{"compound": "rhombohedral Gd₂Fe₁₇C₃", "space_group": "R-3m, #166", "method": "DFT-r2SCAN", "density of states at the Fermi energy [per eV per atom]": 0.50}
{"compound": "trigonal EuTiSbO₆", "space_group": "P312, #149", "method": "DFT-r2SCAN", "in-plane electron effective mass m*ab [m_0]": 10, "electron effective mass along c [m_0]": 11}
{"compound": "cubic PuP₂O₇", "space_group": "Pa-3, #205", "method": "r2SCAN+U", "computed lowest direct bandgap [eV]": 2.09, "computed band gap in the presence of spin-orbit coupling [eV]": 1.88}
{"compound": "orthorhombic V₅Ru", "space_group": "Cmmm, #65", "method": "DFT-r2SCAN", "longest V bond length in the first coordination shell [Å]": 3.010}
{"compound": "orthorhombic Fe₃RhPt₄", "space_group": "Pmma, #51", "method": "DFT-r2SCAN", "plasma energy [eV]": 3.78, "root-mean-square Fermi velocity [×10⁵ m/s]": 3.58, "resistivity–mean free path product (ρλ) [×10⁻¹⁶ Ω m²]": 14.7, "lowest plasma frequency ωp [eV]": 3.06, "maximum Drude plasma frequency [eV]": 4.41, "resistivity scaling figure of merit ρλ for the best axis [×10⁻¹⁶ Ω m²]": 11.7}
{"compound": "monoclinic YMn₂BC", "space_group": "Cm, #8", "method": "DFT-r2SCAN", "stiffness coefficient c11 [GPa]": 282, "stiffness coefficient c12 [GPa]": 82.1, "stiffness coefficient c13 [GPa]": 37.1, "stiffness coefficient c22 [GPa]": 252, "stiffness coefficient c23 [GPa]": 98.9, "stiffness coefficient c33 [GPa]": 272}
{"compound": "Cu3Au-type VPt₃(111) surface", "system": "terminated by VPt₃ over VPt₃", "method": "DFT-r2SCAN", "direction-averaged surface stress (tensile positive) [N/m]": 3.8}
{"compound": "orthorhombic ScGa₃O₆", "space_group": "Pna2₁, #33", "method": "DFT-r2SCAN", "formation energy per atom [eV per atom]": -2.51}
{"compound": "SrYAgSe2S", "space_group": "Cmcm", "method": "r2SCAN + spin-orbit coupling", "electrical conductivity per relaxation time σ/τ of the undoped material at 900 K [×10¹⁸ per Ω m s]": 7.3e-05}
{"compound": "rhombohedral CuPt₃O₈", "space_group": "R-3m, #166", "method": "r2SCAN+U+rVV10", "Cu 3d electron count per atom (filled states)": 9.1, "occupied Cu 3d band center relative to the Fermi level [eV]": -4.26, "Pt 5d electron count per atom (filled states)": 7.5, "occupied Pt 5d band center relative to the Fermi level [eV]": -3.96, "O 2p electron count per atom (filled states)": 4.8, "occupied O 2p band center relative to the Fermi level [eV]": -3.79}
{"compound": "RaSrSTe", "space_group": "R3m", "system": "+3% uniaxial strain along [0001]", "method": "DFT-PBEsol", "remark": "without LO-TO splitting", "ω_max(Γ) [cm^-1]": 176}
{"compound": "orthorhombic TaRhCu", "space_group": "Imm2, #44", "method": "DFT-r2SCAN", "absorptive part of the interband relative permittivity at 0.5 eV": 18, "absorptive part of the interband relative permittivity at 0.75 eV": 16, "absorptive part of the interband relative permittivity at 1 eV": 16, "absorptive part of the interband relative permittivity at 1.25 eV": 25, "absorptive part of the interband relative permittivity at 1.5 eV": 28, "absorptive part of the interband relative permittivity at 2 eV": 19}
{"compound": "tetragonal InB₄P₃As₂", "space_group": "I-4m2, #119", "method": "PET-MAD-S 1.6 (machine-learned potential)", "remark": "without LO-TO splitting", "ω_max(Γ) [cm^-1]": 800}
{"compound": "orthorhombic Pt₂HfSi(101) surface", "space_group": "Pnma, #62", "method": "DFT-r2SCAN", "surface formation energy [J/m^2]": 1.96}
{"compound": "monoclinic Na₂CaPuBr₈", "space_group": "P2/m, #10", "method": "r2SCAN+U", "net spin moment [Bohr magnetons per atom]": 0.33}
{"compound": "monoclinic GeSbSe₄", "space_group": "C2/c, #15", "method": "r2SCAN+rVV10", "V/N [Å³ per atom]": 29.0}
{"compound": "TaGe2", "space_group": "P4/nmm", "method": "DFT-r2SCAN", "V/N [Å³ per atom]": 16.9, "experimental value": "TaGe2 (P6222): volume 15.79 Å³/atom (diffraction)"}
{"compound": "rhombohedral Sr₇CaMnTi₇O₂₄", "space_group": "R3m, #160", "method": "r2SCAN+U", "⟨q_Bader⟩(Sr) [e]": 1.63, "⟨q_Bader⟩(Ca) [e]": 1.65, "⟨q_Bader⟩(Mn) [e]": 2.03, "⟨q_Bader⟩(Ti) [e]": 2.38, "⟨q_Bader⟩(O) [e]": -1.32}
{"compound": "AlB2-type MgB2", "space_group": "P6/mmm", "system": "(10-11) surface, 10.6 Å film", "method": "DFT-r2SCAN", "surface formation energy [J/m^2]": 1.91}
{"compound": "Pm-3m YZn(110) on Fd-3m LaMg2(110)", "method": "r2SCAN+rVV10", "work of separation per unit area [J/m^2]": 2.02, "minimum interfacial distance [Å]": 2.93, "Φ(YZn) − Φ(LaMg₂) [eV]": 0.58}
{"compound": "melilite-type distrontium magnesium disilicate", "method": "DFT-r2SCAN", "rms thermal displacement of Sr atoms parallel to c at 298 K [Å]": 0.084, "298 K rms displacement ⟨u_⊥c²⟩^(1/2) of strontium atoms [Å]": 0.088, "rms thermal displacement of Mg atoms parallel to c at 298 K [Å]": 0.085, "298 K rms displacement ⟨u_⊥c²⟩^(1/2) of magnesium atoms [Å]": 0.074, "rms thermal displacement of Si atoms parallel to c at 298 K [Å]": 0.068, "298 K rms displacement ⟨u_⊥c²⟩^(1/2) of silicon atoms [Å]": 0.071}
{"compound": "tetragonal ZrSnPo", "space_group": "P4/nmm, #129", "method": "r2SCAN+rVV10", "principal EFG component Vzz at the Po site [×10²¹ V/m²]": -2.87, "η of the EFG at Po": 0.00}
{"compound": "orthorhombic aluminium oxide", "space_group": "Pbcn, #60", "system": "Hᵢ center", "method": "DFT-HSE06", "ε(+/-) − Ev [eV]": 5.46, "Ec − ε(+/-) [eV]": 2.03}
{"compound": "α-tin(II) oxide", "space_group": "P4/nmm, #129", "system": "Vac_O center", "method": "DFT-r2SCAN", "metastable ε(2+/+) − Ev [eV]": 0.09, "metastable ε(+/0) − Ev [eV]": 0.00}